crystal, space group, case, method, remark, cell volume per atom [A^3/atom], experimental value
Cs₂F₄O₂W, "Cm, No. 8", -, HSE06+D3, -, 18.7, -
AuGeLa, "P6₃mc, No. 186", -, PET-MAD-S 1.6 (machine-learned potential), doubtful, 23.9, volume 23.45 Å³/atom (diffraction)
LiO₂Ti, "P3̄m1, No. 164", -, MACE-MPA-0 (machine-learned potential), -, 9.5, -
BaPt2, Fd-3m, -, PET-OMAD-S (machine-learned potential), -, 20.6, -
LiMgBO3, P-6, -, DFT (r2SCAN), -, 9.4, -
ordered Ba₀.₅Sr₀.₅Si, "Pmmn, No. 59", -, DFT (PBE), -, 29.6, -
Ba₃C₃IrN₃, "P6̄, No. 174", -, DFT (r2SCAN), -, 21.9, -
ordered In₀.₅Al₀.₅P, "R3m, No. 160", "ε_[112̄0] = +1.2%, uniaxial", DFT (r2SCAN), -, 23.2, -